Computed values

r2SCAN+U predicts that Fe₃CrO₆ (Cm, #8) has a density of 4.79 g/cm³ and an energy above competing phases of 48 meV/atom. r²SCAN predicts that AcBO₃ (P2₁/m, #11) (temperature: 300) has a lattice thermal conductivity in its best direction at 300 K by the Boltzmann equation in r2SCAN of 4.17 W/(m K), a lattice thermal conductivity in its worst direction at 300 K by the Boltzmann equation in r2SCAN of 2.52 W/(m K), a ratio of the best direction's lattice thermal conductivity to the worst's at 300 K by the Boltzmann equation in r2SCAN of 1.66, a mean lattice thermal conductivity with one isotope of each element at 300 K by the Boltzmann equation in r2SCAN of 3.40 W/(m K), a mean width of the phonons, as a share of their frequency, in r2SCAN at 300 K of 3.8 % and a free path beyond which half of the heat is carried at 300 K by the Boltzmann equation in r2SCAN of 23.5 nm. GGA-PBEsol gives NaGe₂ (P3̄m1, #164) an elastic constant C13 of 15.89 GPa, an elastic constant C33 of 34.01 GPa, an elastic constant C44 of 9.69 GPa, a Poisson's ratio (Hill average) of 0.282, a longitudinal speed of sound in a polycrystal of 3.755 km/s and a transverse speed of sound in a polycrystal of 2.068 km/s. LDA predicts that aluminum antimonide (6 GPa) has a volume of 26.1 Å³/atom. As measured, AlSb (F-43m) at ambient pressure has a volume of 28.86 Å³/atom (diffraction). LDA predicts that a (010)-oriented surface of Ga₂AlN₃ (Immm, #71) (4.2 Å slab) has a surface ionization energy of 4.82 eV. GGA-PBEsol predicts that NiCu₃ (P4/mmm, #123) has a resistivity times mean free path, ρλ (in the basal plane) of 6.548 10⁻¹⁶ Ω m² and a resistivity times mean free path, ρλ (along c) of 8.217 10⁻¹⁶ Ω m². GGA-PBEsol gives ordered Hf₀.₅Zr₀.₅N (P6̄m2, #187) a lowest optical phonon at the zone centre (negative if imaginary) of 155.5 cm⁻¹, a resistivity from phonons at 300 K (in the basal plane) of 27.64 μΩ cm, a resistivity from phonons at 300 K (along c) of 7.692 μΩ cm, an electron-phonon coupling constant λ of 0.346 and an electrons' mean free path at 300 K of 9.745 nm. r²SCAN gives barium magnesium orthosilicate (P6₃, #173) a bulk modulus of 83 GPa. PET-OMat-S (machine-learned potential) predicts that YSc₂N₃ (Pmmm, #47) has a volume of 12.6 Å³/atom. SevenNet-0+D3(BJ) (machine-learned potential) gives a 2D sheet of InGaSeTe (P3m1, #156) (1 ML) a cleavage energy of 0.45 J/m2. PBEsol+DMFT at 600 K, paramagnetic gives spinel MnTi₂O₄ (double counting: following, kelvin: 600) a paramagnet's gap by DMFT of 0.0 eV, a paramagnet's largest lasting local moment along one axis by DMFT of 4.8 μB and a largest instantaneous local moment along one axis by DMFT of 4.80 μB. HSE predicts that KMgInSb₂ (Pmc2₁, #26) has a computed band gap of 0.60 eV.